Ni1 Sc1 Zn4 (space group #51) / r2SCAN / modulus of rigidity (G) 38.4 GPa / elastic modulus 102 GPa / Poisson's ratio ν 0.33 / crystal density 6.74 g/cc / bulk modulus (K) 101 GPa / universal anisotropy factor AU 2.4
Ir1 Ti1 Zn2 (space group #59) / r2SCAN / modulus of rigidity (G) 67.6 GPa / elastic modulus 179 GPa / Poisson's ratio ν 0.32 / crystal density 10.8 g/cc / bulk modulus (K) 166 GPa / universal anisotropy factor AU 0.28
Pt9InSn2 (space group P4/mmm) / r2SCAN / modulus of rigidity (G) 71.7 GPa / elastic modulus 194 GPa / Poisson's ratio ν 0.35 / crystal density 18 g/cc / bulk modulus (K) 222 GPa / universal anisotropy factor AU 0.15
Ca2 Ga4 Pd1 Pt3 (space group #115) / r2SCAN / modulus of rigidity (G) 21.0 GPa / elastic modulus 59.1 GPa / Poisson's ratio ν 0.41 / crystal density 9.35 g/cc / bulk modulus (K) 102 GPa / universal anisotropy factor AU 2.0
NiWO4 (space group P21/c) / r²SCAN+U / modulus of rigidity (G) 95.4 GPa / elastic modulus 245 GPa / Poisson's ratio ν 0.28 / crystal density 7.77 g/cc / bulk modulus (K) 188 GPa / universal anisotropy factor AU 1.6; vs measured: NiWO4 (monoclinic wolframite, P2/c): bulk modulus 137 GPa (powder, high-pressure synchrotron XRD)
Cr3Si-type Nb3Os / r2SCAN / modulus of rigidity (G) 93.6 GPa / elastic modulus 248 GPa / Poisson's ratio ν 0.33 / crystal density 11.4 g/cc / bulk modulus (K) 237 GPa / universal anisotropy factor AU 0.76; vs measured: density 11.59 g/cm³
Ga1 Hf1 (space group #63) / r2SCAN / modulus of rigidity (G) 81.8 GPa / elastic modulus 204 GPa / Poisson's ratio ν 0.24 / crystal density 11.2 g/cc / bulk modulus (K) 132 GPa / universal anisotropy factor AU 0.89
Cu2 Mn1 S4 Ti1 (space group #121) / r2SCAN / modulus of rigidity (G) 20.8 GPa / elastic modulus 57.3 GPa / Poisson's ratio ν 0.38 / crystal density 3.86 g/cc / bulk modulus (K) 78.5 GPa / universal anisotropy factor AU 0.51
Ag1 Au4 (space group #71) / r2SCAN / modulus of rigidity (G) 23.8 GPa / elastic modulus 67.6 GPa / Poisson's ratio ν 0.42 / crystal density 17 g/cc / bulk modulus (K) 145 GPa / universal anisotropy factor AU 0.96
Fe2Co3Ge (space group P-3m1) / r2SCAN / modulus of rigidity (G) 108 GPa / elastic modulus 274 GPa / Poisson's ratio ν 0.27 / crystal density 8.64 g/cc / bulk modulus (K) 200 GPa / universal anisotropy factor AU 0.57
Ca5 O6 Sr1 (space group #12) / LDA / modulus of rigidity (G) 81 GPa / elastic modulus 199 GPa
Li1 O2 Rh1 (space group #227) / r2SCAN / modulus of rigidity (G) 51 GPa / elastic modulus 136 GPa
As1 Mn2 Ni2 Si1 (space group #174) / r2SCAN / modulus of rigidity (G) 70 GPa / elastic modulus 179 GPa
Nb1 Rh7 (space group #225) / r2SCAN / modulus of rigidity (G) 154 GPa / elastic modulus 389 GPa / Poisson's ratio ν 0.26 / crystal density 12 g/cc / bulk modulus (K) 275 GPa / universal anisotropy factor AU 0.36
Al1 Cs1 H1 Sb1 (space group #160) / r²SCAN+rVV10 / modulus of rigidity (G) 18.2 GPa / elastic modulus 45.3 GPa / Poisson's ratio ν 0.24 / crystal density 4.06 g/cc / bulk modulus (K) 28.9 GPa / universal anisotropy factor AU 0.22
Nd1 Rb1 Te2 (space group #166) / r²SCAN+rVV10 / modulus of rigidity (G) 18.1 GPa / elastic modulus 45.1 GPa / Poisson's ratio ν 0.25 / crystal density 5.18 g/cc / bulk modulus (K) 30.0 GPa / universal anisotropy factor AU 1.1
B2 Hf1 Ni2 (space group #139) / r2SCAN / modulus of rigidity (G) 158 GPa / elastic modulus 392 GPa / Poisson's ratio ν 0.24 / crystal density 10.4 g/cc / bulk modulus (K) 254 GPa / universal anisotropy factor AU 0.26
Al5 Fe2 La1 (space group #71) / r2SCAN / modulus of rigidity (G) 56.1 GPa / elastic modulus 138 GPa / Poisson's ratio ν 0.23 / crystal density 4.55 g/cc / bulk modulus (K) 83.7 GPa / universal anisotropy factor AU 0.19
BaCaTi2O6 (space group Pmm2) / r2SCAN / modulus of rigidity (G) 67 GPa / elastic modulus 168 GPa
Ba1 F4 Mn1 (space group #36) / r²SCAN+U / modulus of rigidity (G) 23.6 GPa / elastic modulus 62.4 GPa / Poisson's ratio ν 0.32 / crystal density 4.66 g/cc / bulk modulus (K) 53.5 GPa / universal anisotropy factor AU 1.0; vs measured: density 4.72 g/cm³ (orthorhombic, direct measurement)
high-pressure UO3 / r2SCAN / modulus of rigidity (G) 49 GPa / elastic modulus 125 GPa
Au2 Cd3 (space group #164) / r2SCAN / modulus of rigidity (G) 17 GPa / elastic modulus 48 GPa
B2 Ce1 Co3 (space group #191) / r2SCAN / modulus of rigidity (G) 125 GPa / elastic modulus 311 GPa / Poisson's ratio ν 0.24 / crystal density 8.53 g/cc / bulk modulus (K) 203 GPa / universal anisotropy factor AU 0.19
Mg3 Y5 (space group #123) / r2SCAN / modulus of rigidity (G) 26.3 GPa / elastic modulus 65.4 GPa / Poisson's ratio ν 0.24 / crystal density 3.65 g/cc / bulk modulus (K) 42.7 GPa / universal anisotropy factor AU 2.5